| Crystal | Symmetry | System | expt. | Method | Remark | Result |
|---|---|---|---|---|---|---|
| InSbS4 | P2/m | at 600 K | - | r2SCAN+rVV10 | - | median speed (heat carriers along the worst direction) 1.5 km/s; median lifetime (heat carriers along the worst direction) 30 ps |
| C6H10BaNiO11 | Cc, #9 | - | - | r2SCAN+U+rVV10 | - | magnetisation 0.079 T |
| Zr3Ni6Al2 | Im-3m | - | - | DFT (r2SCAN) | - | shear modulus 82 GPa; Young's modulus 209 GPa |
| Nb0.53Ti0.47O2.265 glass | - | - | - | r2SCAN+rVV10 | a learned potential made the glass | harmonic heat capacity (100 K) 0.212 J/(g K); harmonic heat capacity (150 K) 0.332 J/(g K); harmonic heat capacity (200 K) 0.426 J/(g K); harmonic heat capacity (250 K) 0.498 J/(g K); harmonic heat capacity (300 K) 0.551 J/(g K); harmonic heat capacity (400 K) 0.621 J/(g K) |
| Ti2Co4GaGe | R-3m | - | - | DFT (r2SCAN) | - | bulk modulus 195 GPa |
| AlLaCa | R-3m, #166 | - | - | DFT (r2SCAN) | - | permittivity at 633 nm (ε1) -3.3; permittivity at 633 nm (ε2) 26 |
| PbHgMg2 | Fm-3m, #225 | - | - | DFT (LDA) | - | energy of formation -0.21 eV/atom |
| WCr | Pm-3m | - | - | DFT (r2SCAN) | - | reflectance (450 nm) 59 %; reflectance (550 nm) 58 %; reflectance (633 nm) 57 %; reflectance (650 nm) 57 % |
| InSe | Pmmn | - | InSe (γ (3R), R3m): highest zone-centre phonon = 225 cm⁻¹ (single crystal, A1 nonpolar mode, Raman scattering) | r2SCAN+rVV10 | without LO-TO splitting | top optical phonon 240 cm-1 |
| Sc4Pd3Al | P4/mmm | - | - | DFT (r2SCAN) | - | nearest neighbours (Sc–Pd) 2.81 Å; nearest neighbours (Sc–Al) 2.94 Å |
| Ti2CaBaO6 | C2/c, #15 | - | - | DFT (r2SCAN) | - | electron self-trapping energy 0.83 eV; depth of the self-trapped electron's level 1.92 eV; depth of the level of an electron self-trapped on Ti 1.92 eV |
| Tl2SiTe3 | P21/c, #14 | temperature: 600, bands: hse06, carriers: electrons, doping: 19 | - | r2SCAN's bands fitted to HSE06's (with spin-orbit coupling) | - | band gap of the bands used, in HSE06 with spin-orbit coupling 0.77 eV |
| NiNb5 | P4/mmm, #123 | - | NiNb5 (Fd-3m): volume = 16.44 Å³/atom (diffraction) | DFT (LDA) | - | volume 16.0 Å³/atom |
| InScMnSe3 | P21/m, #11 | - | - | hybrid DFT (HSE06) | - | calculated band gap 1.33 eV |
| TiNi | P21/m, #11 | [100], [010] shear strain component = +1.2% | - | DFT (r2SCAN) | - | lowest optical phonon at the zone centre (negative if imaginary) 154.9 cm⁻¹ |
| Y4PtAg3 | Pmm2 | - | - | DFT (r2SCAN) | - | plasma frequency 3.55 eV; rms Fermi velocity 4.15 ×10⁵ m/s; resistivity times mean free path 17.2 ×10⁻¹⁶ Ω m²; lowest plasma frequency 2.74 eV; highest plasma frequency 4.06 eV; resistivity times mean free path along best axis 13.3 ×10⁻¹⁶ Ω m² |
| AlGa3Sb4 | P-43m, #215 | (110) slab, terminated by Ga2Sb2 over GaAlSb2, from the bulk band edges | - | hybrid DFT (HSE06) | - | surface ionization energy 4.91 eV |
| Ca3N2 | Pbcn | - | - | DFT (r2SCAN) | - | hole mass (along a) 3.5 m_e; hole mass (along c) 4.9 m_e; hole mass (along b) 7.2 m_e |
| TiMg2O4 | Pbam, #55 | - | - | DFT (r2SCAN) | - | electron Frohlich coupling 7.54; hole Frohlich coupling 3.84; hole polaron binding 265 meV; hole polaron mass 3.2 m_e; mean longitudinal polar phonon 66 meV |
| Pt2Sn2S4TeSe3 | Cm, #8 | - | - | SCAN+rVV10 | - | hole mass (harmonic mean over directions) 0.729 m_e |
| TiCrNaO4 | Pnma, #62 | - | - | PET-OMat corrected by r2SCAN, by classical dynamics | an upper limit | log10 of Na's tracer diffusion coefficient (or its upper limit) at 600 K with 2% of its sites empty, in dynamics under a potential corrected by DFT -7.83 cm²/s; log ionic conductivity of Na (or its upper limit) at 600 K with 2% of its sites empty -3.21 log₁₀ of S/cm |
| Ir(001)/LaGaO3(120) (orthorhombic perovskite structure) stack | - | - | - | r2SCAN+rVV10 | the interface didn't stay intact; this method failed a lab check: a work of adhesion's change between two substrates | work of separation 1.88 J/m²; work of adhesion (at most twice the metal's surface energy) 1.88 J/m²; contact angle 118 degrees |
| Pa2MgRb2Se6 | C2/m, #12 | - | - | r2SCAN+rVV10 | - | mean electron mass 7.30 m_e |
| NiCo3 | P-6m2, #187 | - | - | DFT (r2SCAN) | - | states at the Fermi level 0.73 per eV per atom |
| Pt7ScSi2 | I4/mmm, #139 | - | - | DFT (r2SCAN) | - | field gradient Vzz (Sc) -0.22 ×10²¹ V/m²; field gradient's asymmetry (Sc) 0.00; quadrupole coupling size (Sc) 1.16 MHz; highest NQR line (Sc) 0.248 MHz; field gradient's asymmetry (Si) 0.00 |
| CuZrBa | P4/nmm, #129 | - | - | MACE-MPA-0 (machine-learned potential) | doubtful: it relaxed to a cell whose proportions differ from the given one's by over 8% | lowest optical phonon at the zone centre (negative if imaginary) 62.43 cm⁻¹ |
| CuRbCl2F | I4/mcm, #140 | - | - | DFT (r2SCAN) | - | electron density of states mass 6.1 m_e; effective density of conduction states at 300 K 3.8e+20 per cm³; distance to the next conduction band of its spin 0.00 eV; hole mass 1.2 m_e; hole density of states mass 1.2 m_e; effective density of valence states at 300 K 3.4e+19 per cm³ |
| MgSi3P2 | I-4m2 | - | - | DFT (r2SCAN) | - | bulk modulus 84 GPa |
| Bi4Sc2Ba3 | C2/m, #12 | +0.75% isotropic strain within the (100) plane | - | DFT (r2SCAN) | - | volume 40.1 Å³/atom |
| IrRu7O16 | Immm, #71 | - | - | DFT (r2SCAN) | - | elongation of the equilibrium shape 1.11; flatness of the equilibrium shape 1.02; mean surface energy of the equilibrium shape 1.48 J/m²; formation energy of a 5 nm particle -1.036 eV per atom; sphericity of the equilibrium shape 0.90 |
| Rh5Fe | Cmmm, #65 | - | - | DFT (r2SCAN) | - | net moment 0.00 μB/atom |
| MgSiN2(010) [Pna21] on top of ZrO2(100) [Pca21] | - | - | - | r2SCAN+rVV10 with HSE06 band edges | - | valence offset (film less substrate) 0.954 eV; conduction offset (film less substrate) 1.04 eV |